Reported measurements

- MnTe2 (Pa-3, 12 atoms per cell, diffraction): unit cell volume (experimental) 334.7 Å³